DFT results

ZrNi₄Sn (F4̄3m)
functional: BEEF-vdW
mean atomic volume: 14.1 A^3/atom

LiGaS2 (I-42d)
functional: HSE06
mean atomic volume: 20.0 A^3/atom
experiment: LiGaS2 (Pna21): volume 20.01 Å³/atom (diffraction)

Sr₃InO (Pm3̄m)
functional: AM05
mean atomic volume: 27.7 A^3/atom

Co₂PtPd (P4/mmm), uniaxial [001] strain of -0.5%
functional: r²SCAN
mean atomic volume: 13.2 A^3/atom

TaNbAu8Ag2 (P4/mmm), 1 + 1 superlattice
functional: PET-MAD-S 1.6 (machine-learned potential)
mean atomic volume: 17.7 A^3/atom

WMo₂Pt (Amm2)
functional: PBEsol
mean atomic volume: 15.2 A^3/atom

InGaPSb (P3m1)
functional: SCAN
mean atomic volume: 26.9 A^3/atom

AgPSe₂ (P2₁2₁2₁)
functional: r2SCAN+rVV10
mean atomic volume: 25.5 A^3/atom

Ga₂Si₂O₇ (C2/m)
functional: r²SCAN
mean atomic volume: 10.4 A^3/atom

Fe₂CoInN (P4/mmm)
functional: r²SCAN
mean atomic volume: 11.6 A^3/atom

Mg₂CrRh₃ (Cmmm)
functional: r²SCAN
mean atomic volume: 14.3 A^3/atom

B19 TiAu (Pmma), -3% biaxial strain in the (100) plane
functional: HSE06
mean atomic volume: 16.2 A^3/atom
experiment: unstrained TiAu (Pm-3m): volume 17.23 Å³/atom (diffraction)

Ta₄Si₂CN (P3̄m1)
functional: r²SCAN
mean atomic volume: 13.6 A^3/atom

WSn₃S₃Se₅ (P3m1)
functional: r2SCAN+rVV10
mean atomic volume: 23.7 A^3/atom

RbNiPaTe₄ (P2₁/m)
functional: r2SCAN+rVV10
mean atomic volume: 30.9 A^3/atom

W₂SnS₃Se₃ (Cm)
functional: rVV10
mean atomic volume: 22.0 A^3/atom